Computed values

formula  symmetry  case  functional  remark  result  observed
Ge₂SiP₄  P2/m  -  r2SCAN+rVV10  -  volume 22.4 Å³ per atom  -
Ca6HfO8  Fm-3m  (210) surface  r²SCAN  -  surface energy 1.34 J/m²  -
Ca₂BiF  P2₁/c  v_Ca, 4e site at (0.04, 0.24, 0.38), most favorable growth conditions for the defect  r2SCAN+rVV10 with HSE06 band edges  further charges may be stable  formation energy with Fermi level in mid gap 0.94 eV  -
ordered Mo₀.₇₅W₀.₂₅S₂  Imm2  -  GW (G0W0 from r2SCAN)  -  theoretical band gap 1.35 eV  -
W2Ta3  C2/m  -  HSE  -  bulk modulus 247 GPa  Ta0.6W0.4 (alloy, Im-3m): bulk modulus 237.9 GPa (298 K, ultrasonic pulse superposition)
I4/mmm Y2BiO2(103) on P-4m2 InGaP2(100) [zincblende (110)]  -  -  r2SCAN+rVV10 with HSE06 band edges  this method failed a lab check: a barrier's change between two metals on one substrate  electron barrier 1.21 eV; hole barrier 0.57 eV  -
YTaPt₂Sn₂  I4̄2d  compare: mixture  LDA against the same mixture relaxed again  -  energy in LDA above the mixture of its competing phases -47 meV per atom  -
LaRhSi₂  Cmcm  (001) slab, LaRhSi₂ termination above LaRhSi₂  r²SCAN  -  tensile surface stress averaged over directions 2.0 N/m  -
V2O4F  Cc  -  HSE  -  theoretical band gap 2.78 eV  -
Ba₂PdF₆  Cmce  (100) slab, a half layer of Pd termination above 2 F, from the bulk band edges  r²SCAN  -  surface electron affinity 5.00 eV  -
NaAgBiCl5  C2/c  -  r2SCAN+rVV10  -  band centre from the valence band top (filled shells, Cl 3p) -2.27 eV  -
Sc₂Rh₅Ge  Pbam  -  r²SCAN  -  electrons per atom (filled shells, Sc 3d) 1.8; band centre from the Fermi level (filled shells, Sc 3d) -2.53 eV; electrons per atom (filled shells, Rh 4d) 8.4; band centre from the Fermi level (filled shells, Rh 4d) -2.44 eV; electrons per atom (filled shells, Ge 4s) 1.3; band centre from the Fermi level (filled shells, Ge 4s) -9.55 eV  -
CsYIn2Br6  R3  -  r2SCAN+rVV10  -  mean Bader charge (Cs) 0.85 e; mean Bader charge (Y) 2.09 e; mean Bader charge (In) 0.74 e; mean Bader charge (Br) -0.74 e  -
Ca₅Bi₃F  I4/mcm  -  r2SCAN and r2SCAN+rVV10  -  highest polar longitudinal frequency 314 cm-1  -
Ca2Al5  C2/m  -  r²SCAN  -  plasma frequency 4.29 eV; rms Fermi velocity 7.16 ×10⁵ m/s; resistivity times mean free path 20.1 ×10⁻¹⁶ Ω m²; lowest plasma frequency 3.33 eV; highest plasma frequency 4.96 eV; resistivity times mean free path along best axis 15.8 ×10⁻¹⁶ Ω m²  -
Yb₂Ni₇  R3̄m  -  r²SCAN  -  electrons per atom (filled shells, Yb 5d) 2.3; band centre from the Fermi level (filled shells, Yb 5d) -3.00 eV; electrons per atom (filled shells, Yb 4f) 13.6; band centre from the Fermi level (filled shells, Yb 4f) -0.74 eV; electrons per atom (filled shells, Ni 3d) 8.8; band centre from the Fermi level (filled shells, Ni 3d) -1.96 eV  -
ZrTiCu  P4/nmm  -  r²SCAN  -  shear modulus 50.1 GPa; Young's modulus 132 GPa; Poisson ratio 0.32; density 6.54 g/cm³; hydrostatic bulk modulus 122 GPa; universal anisotropy index 0.40  -
CsCoNpSe₃  Cmcm  -  HSE  -  theoretical least direct gap 0.84 eV  -
CaHfWO6  P-31c  at 600 K  r²SCAN  -  lattice thermal conductivity (a) 2.8 W/(m K); lattice thermal conductivity (b) 2.8 W/(m K); lattice thermal conductivity (c) 1.4 W/(m K)  -
ordered Mg₀.₅Cd₀.₅O  C2/c  -  r²SCAN  -  lowest optical phonon at the zone centre (negative if imaginary) -75.81 cm⁻¹  -
LiBaFeF₆  P312  -  r2SCAN+U  -  net magnetic moment 0.56 μB per atom  -
CaMo(BO₃)₂  C2/c  -  r2SCAN+U shifted to the HSE06 gap  -  theoretical onset above band gap 0.07 eV; onset of direct absorption at 10 per μm 3.55 eV; direct absorption at 589 nm 0.00 per μm; efficiency of an ideal solar cell 0.5 μm thick by direct absorption 9.2 %  -
Ba4Ga  I4/m  neutral H interstitial, 25-atom cell  MS-PBEl  -  density of states within about 0.4 eV of the Fermi level 0.968 states/eV per atom  -
NpCl₄  I4₁/amd  -  r2SCAN+rVV10  -  effective density of valence states at 300 K 4.9e+20 per cm³; distance to the next valence band of its spin 0.03 eV; distance to the valence top of the other spin 0.48 eV  -